{"formula": "orthorhombic Zn₉Ir₄Zr₁₁", "sg": "Cmmm", "xc": "DFT (r2SCAN)", "states at the Fermi level [per eV per atom]": 0.48}
{"formula": "rhombohedral Sn₂AlPd₄Sr", "sg": "R3̄m", "xc": "DFT (r2SCAN)", "remark": "metallic, and in good metals electrons carry most of the heat", "bulk over shear modulus": 2.75, "longitudinal sound speed [km/s]": 3.84, "transverse sound speed [km/s]": 1.90, "mean sound speed [km/s]": 2.14, "Debye temperature [K]": 234, "minimum lattice thermal conductivity [W/(m K)]": 0.58}
{"formula": "monoclinic Al₇Ga₄Ca₃", "sg": "C2/m", "xc": "DFT (r2SCAN)", "electrons per atom (filled shells, Ga 4s)": 1.1, "band centre from the Fermi level (filled shells, Ga 4s) [eV]": -6.87, "electrons per atom (filled shells, Ga 4p)": 2.6, "band centre from the Fermi level (filled shells, Ga 4p) [eV]": -3.20, "electrons per atom (filled shells, Al 3p)": 2.2, "band centre from the Fermi level (filled shells, Al 3p) [eV]": -3.68}
{"formula": "rhombohedral BeK₄As₂", "sg": "R3̄m", "xc": "r2SCAN+rVV10", "field gradient Vzz (Be) [×10²¹ V/m²]": -1.15, "field gradient's asymmetry (Be)": 0.00, "quadrupole coupling size (Be) [MHz]": 1.47, "highest NQR line (Be) [MHz]": 0.737, "field gradient Vzz (As) [×10²¹ V/m²]": -3.51, "field gradient's asymmetry (As)": 0.00}
{"formula": "Hg2Ge2AsP3", "sg": "C2", "xc": "Boltzmann equation in r2SCAN", "remark": "without scattering by electrons", "ratio of the best direction's lattice thermal conductivity to the worst's at 300 K by the Boltzmann equation in r2SCAN": 1.11, "lattice thermal conductivity in its worst direction at 300 K by the Boltzmann equation in r2SCAN [W/(m K)]": 1.85, "mean lattice thermal conductivity at 300 K by the Boltzmann equation in r2SCAN [W/(m K)]": 1.96}
{"formula": "rhombohedral Ni₁₃Mg₂Ca₃", "sg": "R3̄m", "xc": "DFT (r2SCAN)", "field gradient Vzz (Mg) [×10²¹ V/m²]": 0.62, "field gradient's asymmetry (Mg)": 0.00, "quadrupole coupling size (Mg) [MHz]": 3.01, "highest NQR line (Mg) [MHz]": 0.902}
{"formula": "triclinic ordered Hf₀.₂₅Zr₀.₇₅O₂", "sg": "P1", "case": "at a temperature of 600 K", "xc": "DFT (r2SCAN)", "cubic forces at classical thermal displacements percent of harmonic": 17, "four phonon percent of heat carrying phonons scattering": 5, "tunnelling percent of conductivity": 18}
{"formula": "AmZrF6", "sg": "Cmme", "xc": "DFT (r2SCAN)", "electron mass (along a) [m_e]": 7.8, "electron mass (along b) [m_e]": 15, "electron mass (along c) [m_e]": 27}
{"formula": "Pd2Ag2Au7", "sg": "Immm", "xc": "DFT (r2SCAN)", "electrons per atom (filled shells, Pd 4d)": 9.5, "band centre from the Fermi level (filled shells, Pd 4d) [eV]": -2.14, "electrons per atom (filled shells, Ag 4d)": 9.9, "band centre from the Fermi level (filled shells, Ag 4d) [eV]": -4.45, "electrons per atom (filled shells, Au 5d)": 9.8, "band centre from the Fermi level (filled shells, Au 5d) [eV]": -3.98}
{"formula": "tetragonal BiSn₂In", "sg": "I4/mmm", "xc": "r2SCAN+rVV10", "mean Bader basin volume (In) [Å³]": 26.1, "mean Bader basin volume (Sn) [Å³]": 29.3, "mean Bader basin volume (Bi) [Å³]": 32.5}
{"formula": "tetragonal GaCrTi₂", "sg": "P4/mmm", "xc": "DFT (r2SCAN)", "energy of formation [eV/atom]": -0.28}
{"formula": "orthorhombic disodium pentasulfide", "sg": "Pnma", "xc": "DFT (r2SCAN)", "highest phonon frequency [cm-1]": 497, "highest longitudinal phonon frequency at gamma [cm-1]": 497, "mean phonon frequency [cm-1]": 199, "Debye temperature of the mean phonon frequency [K]": 382, "widest phonon gap [cm-1]": 104, "zero point energy [meV/atom]": 37.0}
{"formula": "orthorhombic CaFe₂O₁₀P₂", "sg": "Fddd", "xc": "r2SCAN+U", "mean Bader charge (Ca) [e]": 1.69, "mean Bader charge (Fe) [e]": 2.04, "mean Bader charge (P) [e]": 3.89, "mean Bader charge (O) [e]": -1.35}
{"formula": "orthorhombic InCuLa₂S₅", "sg": "Pnma", "xc": "DFT (r2SCAN)", "remark": "without LO-TO splitting", "top optical phonon [cm-1]": 331}
{"formula": "NaBa4Re3O12", "sg": "Im-3m", "xc": "DFT (r2SCAN)", "energy above hull [meV/atom]": 54, "cohesive energy [eV/atom]": 5.70, "density [g/cm³]": 8.14, "formation energy with spin-orbit coupling [eV/atom]": -2.397}
{"formula": "Au4In2Sb", "sg": "P21/m", "case": "neutral In vacancy (8-fold site), 28-atom cell", "xc": "hybrid DFT (HSE06)", "density of states within about 0.4 eV of the Fermi level [states/eV per atom]": 0.335}
{"formula": "orthorhombic ordered Ba₀.₂₅Sr₀.₇₅O", "sg": "Cmmm", "case": "La atom occupying a Ba lattice site (La(Ba))", "xc": "r2SCAN with HSE06 band edges", "remark": "further charges may be stable", "transition level above valence band (+1/0) [eV]": 4.16, "transition level below conduction band (+1/0) [eV]": 0.01}
{"formula": "baddeleyite-type NbNO", "sg": "P21/c", "case": "+1.5% biaxial strain in the (010) plane, other dimensions held", "xc": "AM05", "energy relative to the unstrained cell [meV/atom]": 7.667, "mean in-plane stress, positive in tension [GPa]": 8.059}
{"formula": "monoclinic Bi₂Au₅Sb₄", "sg": "C2/c", "case": "(011) slab", "xc": "r2SCAN+D4", "work function [eV]": 4.43}
{"formula": "SmOCl", "sg": "P4/nmm", "xc": "DFT (r2SCAN)", "energy of formation [eV/atom]": -3.43, "observed": "formation enthalpy = -994.9 kJ/mol (powder, average of published experimental values)"}
{"formula": "tetragonal In₅LaSr₄", "sg": "P4/mmm", "xc": "DFT (r2SCAN)", "remark": "metallic, and in good metals electrons carry most of the heat", "bulk over shear modulus": 1.63, "longitudinal sound speed [km/s]": 3.39, "transverse sound speed [km/s]": 1.97, "mean sound speed [km/s]": 2.18, "Debye temperature [K]": 203, "minimum lattice thermal conductivity [W/(m K)]": 0.40}
{"formula": "Sc6ReO12", "sg": "R-3", "xc": "DFT (r2SCAN)", "mean field temperature [K]": 1.6, "Curie Weiss temperature [K]": -0.80, "magnon bandwidth [meV]": 1.1}
{"formula": "tetragonal Bi₂Te", "sg": "I4₁/amd", "xc": "r2SCAN+rVV10", "unscreened plasma energy of free electrons [eV]": 4.21, "least unscreened plasma energy over polarisations [eV]": 3.97, "lowest plasmon [eV]": 14.65, "plasmonic quality −ε1/ε2 at 633 nm": 0.36, "sunlight absorbed by an opaque piece [%]": 34, "daylight through a 10 nm film [%]": 22}
{"formula": "TlPb3Se3I", "sg": "Pm-3m", "xc": "r2SCAN+rVV10", "density [g/cm³]": 7.94, "cohesive energy [eV/atom]": 3.09, "states at Fermi level [per eV per atom]": 0.152}